r²SCAN predicts that double perovskite NdSr2SbO6 has an electron density of states mass of 0.62 m_e, an effective density of conduction states at 300 K of 1.2e+19 per cm³, a distance to the next conduction band of 0.06 eV, a hole mass of 4.9 m_e, a hole density of states mass of 9.3 m_e and an effective density of valence states at 300 K of 7.1e+20 per cm³.

r²SCAN predicts that W3RuCN3 (P-6m2) has a density of 14.44 g/cm³, a mean distance to the nearest neighbour of 2.171 Å, a lattice constant a of 5.729 Å, a lattice constant c of 2.859 Å and a mean distance from the Ru site to its 6 nearest neighbours of 2.231 Å.

vdW-DF3-opt2 gives filled skutterudite Ru4LaSb12 an isotropic shear modulus of 51.0 GPa, an isotropic Young's modulus of 130 GPa, an isotropic Poisson's ratio of 0.280, an elastic constant C11 of 197 GPa, an elastic constant C12 of 49.5 GPa and an elastic constant C13 of 49.5 GPa. In the lab, it shows a C11 of 167.6 GPa (single crystal, 77 K, ultrasound).

r²SCAN with HSE06 band edges gives the a-ZrO2/Os3Bi interface (remark: a learned potential made the glass; doubtful) a hole barrier of 3.659 eV.

r²SCAN gives ScAuBa2O4 (P4/mmm) (remark: without LO-TO splitting) a highest zone-center phonon of 679 cm-1.

r²SCAN predicts that In3AuNa3O8 (C2/m) has a hole mass (at 4° from a) of 2.1 m_e, a hole mass (along b) of 6.6 m_e and a hole mass (at 4° from the normal to the ab plane) of 35 m_e.

r²SCAN+rVV10 shifted to the HSE06 gap predicts that C12H11BrN2O2S (P-1) has a calculated onset above band gap of 0.00 eV, an onset of direct absorption at 10 per μm of 2.80 eV, a direct absorption at 589 nm of 0.00 per μm and an efficiency of an ideal solar cell 0.5 μm thick by direct absorption of 7.4 %.

HSE predicts that Bi2CdK4 (R-3m) has a calculated smallest direct gap of 0.920 eV.